orthorhombic Rb$_{2}$FeTe$_{2}$ (space group Ibam), double counting: following, kelvin: 600
functional: PBEsol+DMFT at 600 K, paramagnetic
calculated paramagnetic-phase band gap from dynamical mean-field theory: 1.2 eV
largest dynamically screened local magnetic moment along a single axis in the paramagnetic phase (DMFT): 3.8 μ_B
maximum DMFT instantaneous local moment √⟨m_z²⟩: 3.83 μ_B

orthorhombic KSr$_{2}$Nb$_{3}$O$_{10}$ (space group Amm2)
functional: r2SCAN meta-GGA
crystallographic density D$_{x}$: 4.85 g/cc
cohesive energy: 6.27 eV/atom

triclinic PdSe$_{6}$I$_{2}$ (space group P$\bar{1}$)
functional: rev-vdW-DF2
crystallographic density D$_{x}$: 5.48 g/cc
energy above the convex hull of competing phases: 31 meV atom⁻¹

CdAl2SeS3 (space group Pc), start: r²SCAN
functional: G0W0 from r²SCAN
lowest direct QP gap from one-shot GW starting from r2SCAN: 4.44 eV
lowest direct bandgap relative to the fundamental bandgap (one-shot GW from r2SCAN): 0.07 eV

Al3AsSb2 (space group P3m1), +3% uniaxial strain along [0001], other dimensions held
functional: DFT (PBEsol)
average nearest-neighbour interatomic distance: 2.591 Å
shortest Al–neighbor distance in the first coordination shell: 2.511 Å
longest Al–neighbour distance in the first coordination sphere: 2.719 Å

tetragonal Cs$_{2}$AsF$_{5}$ (space group I4mm)
functional: a learned potential, quasi-harmonic to first order, on a structure that the potential relaxed and DFT didn't
α$_{L}$ (directional avg., 300 K, ML potential): 51.8 ppm/K
average Grüneisen parameter at room temperature from a machine-learning potential: 1.65
(∂P/∂T)_V at room temperature from a machine-learned interatomic potential: 2.78 MPa/K
axial thermal expansivity along a at room temperature using a machine-learned force field: 56.4 ppm/K
linear thermal expansivity parallel to b at room temperature (machine-learned force field): 56.4 ppm/K
thermal expansion coefficient along the c axis at room temperature from a machine-learned potential: 42.6 ppm/K

cubic YPtSb (space group F$\bar{4}$3m)
functional: r2SCAN meta-GGA
a-axis lattice constant: 6.585 Å
crystallographic density D$_{x}$: 9.438 g/cc
average nearest-neighbour interatomic distance: 2.851 Å
experiment: a = 6.532 Å (powder)

fluorite CaF$_{2}$, at a pressure of 8 GPa
functional: DFT (PBE)
Voigt–Reuss–Hill shear modulus: 45.41 GPa
VRH Young's modulus: 120.1 GPa
elastic stiffness c11: 195.1 GPa
elastic stiffness c12: 71.83 GPa
elastic stiffness c44: 36.94 GPa
experiment: CaF2 (Fm-3m) at ambient pressure: Young's modulus = 111 GPa (polycrystal, conventional grain size), C11 = 164.2 GPa (298 K, adiabatic), C44 = 34.09 GPa (single crystal, 273.1 K); CaF2 (fluorite, Fm-3m) at ambient pressure: shear modulus = 42.5 GPa, C12 = 44.8 GPa (single crystal, 298 K)